DFT results

| Compound | Symmetry | Case | Theory | Remark | Result | observed |
|---|---|---|---|---|---|---|
| B2NP | P-4m2 | - | MS2 | - | hole conductivity effective mass (directional harmonic mean) 0.356 m0 | - |
| 3C-SiC | F-43m | -3.6% biaxial strain in the (001) plane, other dimensions held | PBEsol+D3(BJ) | - | hole conductivity effective mass (directional harmonic mean) 0.538 m0 | unstrained SiC (3C, F-43m): hole mass = 0.45 m_e |
| normal spinel magnesium aluminate | - | -1.5% equibiaxial strain in (001) | DFT-LDA | doubtful | hole conductivity effective mass (directional harmonic mean) 2.029 m0 | - |
| half-Heusler titanium cobalt antimonide | - | -1.2% equibiaxial strain in (001) | DFT-LDA | doubtful | hole conductivity effective mass (directional harmonic mean) 0.781 m0 | unstrained TiCoSb (half-Heusler C1b, F-43m): hole mass = 1.9 m_e (single crystal, heavy holes, ARPES) |
| rock-salt calcium selenide | Fm-3m | -3% equibiaxial strain in (001) | GGA-PBEsol | - | hole conductivity effective mass (directional harmonic mean) 0.362 m0; strain energy per atom 21.31 meV/atom; direction-averaged in-plane stress σip (positive for tension) -4.819 GPa | - |
| Al2BP3 | I-4m2 | - | r2SCAN meta-GGA | - | hole conductivity effective mass (directional harmonic mean) 0.344 m0 | - |
| Pb2HfSnO6 | P4/mmm | lattice fixed to that of Pb2TiSnO6 | GGA-PBEsol | - | hole conductivity effective mass (directional harmonic mean) 0.449 m0 | - |
| rock-salt BaSe | Fm-3m | at 3 GPa | WC | - | hole conductivity effective mass (directional harmonic mean) 0.434 m0 | - |
| GaAl2N3 | I4/mmm | -1.5% biaxial strain in the (100) plane | GGA-PBE | doubtful | hole conductivity effective mass (directional harmonic mean) 0.561 m0 | - |
| ordered Ga0.5Al0.5N | R3m | - | r2SCAN meta-GGA | - | hole conductivity effective mass (directional harmonic mean) 0.531 m0 | - |
| B1 potassium chloride | - | - | PBE+D3(BJ) | - | hole conductivity effective mass (directional harmonic mean) 1.635 m0 | - |
| ordered BaHf0.25Zr0.25Ti0.5O3 | Amm2 | -1% equibiaxial strain in (100) | GGA-PBE | doubtful | hole conductivity effective mass (directional harmonic mean) 1.345 m0 | - |